Q: What cell volume V has been measured for Nd2(Zn2Ge)3 (P-62m, 11 atoms per cell, X-ray powder diffraction)?
A: 206.2 Å³.

Task: give the experimental result for CaNi2 (Fd-3m, Z = 8, 297 K, powder XRD).
Answer: cell volume V 379.6 Å³

Task: give the experimental result for Na2Cu2Si4H4O13 (P-1, 25 atoms per cell, 293 K, diffraction).
Answer: cell volume V 271.2 Å³

Q: What cell volume V has been measured for YMnO3 (hexagonal, P63cm, Z = 6, single crystal, 298 K, after strong-gravity treatment at 400 C, single-crystal X-ray diffraction)?
A: 373 Å³.